DFT results

r2SCAN+rVV10 run on BiAuYb (P6_3mc, hexagonal) finished: enthalpy of formation = -0.7 eV per atom
DFT-r2SCAN run on Fe2GdGe2 (I4/mmm, tetragonal) finished: R(450 nm) = 40 %, R(550 nm) = 46 %, R(633 nm) = 51 %, R(650 nm) = 52 %
r2SCAN+rVV10 run on CuHoBaTe3 (Cmcm, orthorhombic) finished: occupied Te 5s band center relative to the valence band maximum = -11.03 eV, 5p orbital population per Te atom (occupied states) = 4.9, occupied Te 5p band center relative to the valence band maximum = -2.65 eV
r2SCAN+rVV10 run on (HfO2)0.93(Ta2O5)0.07 glass (remark: a learned potential made the glass) finished: Cahill minimum lattice thermal conductivity at room temperature = 0.87 W/(m K), κ_min (Cahill-Pohl, high-T limit) = 0.95 W/(m K), longitudinal sound velocity v_l = 4.47 km s⁻¹, shear wave velocity = 2.35 km s⁻¹
DFT-PBEsol run on Cd3LiCsO4 (Cm, monoclinic), neutral missing cadmium atom (site 3 of 3), 27-atom simulation cell, with respect to the elemental phases finished: energy of formation = 4.0 eV
PBEsol+DMFT run on FeAgO4 (I-4), +1.6% biaxial strain in the (100) plane finished: maximum long-time d-shell magnetic moment in the paramagnetic phase = 0.867 μ_B, largest instantaneous d-shell magnetic moment = 1.887 μ_B
DFT-HSE06 run on amorphous In–Ga–Zn–O (14.3 at.% In, 14.3 at.% Ga, 14.3 at.% Zn and 57.1 at.% O), Sn on the In site (remark: this method failed its lab check; a learned potential made the glass; only 3 of 6 sites gave a value; often metastable) finished: std. dev. of the +1/0 charge transition level (above VBM, over sites) = 0.07 eV
r2SCAN with HSE06 band edges run on SrCa4O5 (C2/m), Ca vacancy, site 4i at 0.4 0 0.6 finished: (2-/1-) defect level above the top of the valence band = 1.47 eV, (2-/1-) defect level below the bottom of the conduction band = 3.70 eV
r2SCAN+rVV10 run on CuTeSeCl (P2_1/c, monoclinic) finished: calculated bandgap energy = 1.0 eV
DFT-r2SCAN run on MnMg3Se4 (P2/c, monoclinic) finished: electron effective mass at 8° from the a axis = 0.31 mₑ, electron effective mass along [010] = 0.33 mₑ, electron effective mass in a direction tilted 8 degrees from the perpendicular to the ab plane = 0.35 mₑ
r2SCAN with HSE06 band edges run on AcSF (P4/nmm, tetragonal), missing fluorine atom, growth conditions most conducive to defect formation finished: defect formation energy at the valence band maximum (q = +1) = -2.25 eV, defect formation energy at the valence band maximum (q = 0) = 0.45 eV, defect formation energy at the valence band maximum (q = -1) = 4.00 eV
DFT-r2SCAN run on Ruddlesden–Popper TiLaLiO4, temp. 600 K finished: phonon frequency at which cumulative κ_lat reaches 50% of the total = 90 1/cm, phonon frequency at which cumulative κ_lat reaches 90% of the total = 394 1/cm
DFT-r2SCAN run on AuCo2Si4 (R-3m, rhombohedral) (remark: metallic, and in good metals electrons carry most of the heat) finished: B/G = 3.21, speed of sound (longitudinal) = 5.59 km s⁻¹, shear-wave speed c_s = 2.62 km s⁻¹, Debye velocity = 2.95 km s⁻¹, Debye temperature T_D = 367 K, amorphous limit of the lattice thermal conductivity = 1.0 W/(m K)
r2SCAN+rVV10 shifted to the HSE06 gap run on BaLi2Sb2 (I4/mmm, tetragonal) finished: refractive index at 589 nm (E ⊥ c) = 3.38, RI at 589 nm (along c) = 3.42
r2SCAN+SOC run on La3SbAsN (P2_1/m, monoclinic) finished: valence-band spin splitting = 0.00 meV, k-linear spin-splitting coefficient of the valence band = 0.00 eV Å, SOC-induced conduction-band spin splitting = 0.00 meV, spin-splitting strength α in the conduction band = 0.00 eV Å
DFT-r2SCAN run on Ni3Co2La (Pmma, orthorhombic) finished: ω_p = 3.27 eV, v_F,rms = 3.10 ×10⁵ m/s, interconnect figure of merit ρλ = 17.6 ×10⁻¹⁶ Ω m², smallest intraband plasma frequency = 3.04 eV, highest plasma frequency ω_p in any direction = 3.66 eV, best-axis ρλ = 14.7 ×10⁻¹⁶ Ω m²
DFT-r2SCAN run on Ga2Pt (I4/mcm, tetragonal) finished: V/N = 16 Å³/atom; vs lab value: Ga2Pt (Fm-3m): volume = 17.21 Å³/atom (diffraction)
r2SCAN+rVV10 run on Tl2LiCsCl8 (R32, rhombohedral) finished: electron band mass = 0.78 mₑ
DFT-HSE06 run on CsCuThTe3 (Cmcm) finished: calculated bandgap energy = 1.7 eV
DFT-PBEsol run on Cu3As2O8 (P-1) (remark: not the ground state) finished: lowest zone-centre optic mode frequency (negative when imaginary) = 81.56 1/cm
r2SCAN+D4 run on Au2Sb3 (P63/mmc) finished: V/N = 24 Å³/atom
r2SCAN+U run on CoNa4TeO6 (P2/c, monoclinic) finished: maximum phonon wavenumber = 681 1/cm, frequency of the uppermost LO branch as q → 0 = 679 1/cm, ⟨ω_ph⟩ = 327 1/cm, Debye temperature from the first moment of the phonon density of states = 627 K, maximum phonon gap width Δω_max = 9 1/cm, zero-point vibrational energy (ZPVE) = 60.8 meV per atom
r2SCAN with HSE06 band edges run on WLu2O6 (P2/c, monoclinic), zirconium dopant on a lutetium site, 4g site at (0.3, 0.32, 0.92) (remark: further charges may be stable) finished: number of unpaired spins in charge state +1 = 0.00, number of unpaired spins in charge state 0 = 1
r2SCAN+U run on ScCoSr3O6 (R-3c, rhombohedral) (remark: without LO-TO splitting) finished: highest optical phonon frequency at Γ = 614 1/cm
DFT-r2SCAN run on PtBaSi (P2_1/c, monoclinic) finished: DOS at the Fermi level = 0.37 per eV per atom
DFT-r2SCAN run on Pd12Y4Si (Im-3m, cubic) finished: NN Pd–Si separation = 2.32 Å, smallest palladium–palladium separation d_min = 2.79 Å, NN Y–Pd separation = 2.96 Å
DFT-r2SCAN run on La2NTeF (I-4m2, tetragonal) finished: band-gap shift per unit pressure = -24.8 meV/GPa, calculated volumetric deformation potential of the energy gap = 1.65 eV, calculated volume deformation potential of the minimum direct band gap = 0.34 eV, bulk modulus under hydrostatic loading = 66.6 GPa
DFT-r2SCAN run on Sn2GaSr2 (C2/m, monoclinic) finished: R(450 nm) = 56 %, R(550 nm) = 51 %, R(633 nm) = 48 %, R(650 nm) = 48 %
DFT-r2SCAN run on Ca2Sr2BaF10 (I4/mmm, tetragonal) finished: m*_DOS (electrons) = 1.2 mₑ, N_c at room temperature = 3.3e+19 cm^-3, ΔE to next CB = 0.69 eV, m_h* = 13 mₑ, m*_DOS,h = 14 mₑ, 300 K effective density of valence-band states N_V = 1.3e+21 cm^-3
r2SCAN+SOC run on TaZr3Si4 (Pm, monoclinic) finished: calculated bandgap energy = 0.0 eV
DFT-r2SCAN run on Ni2B/GaN(000-1) stack finished: energy per unit interface area = 2.00 J m⁻²
TASK run on Zn4BeSe5 (I-4, tetragonal) finished: electron band mass = 0.19 mₑ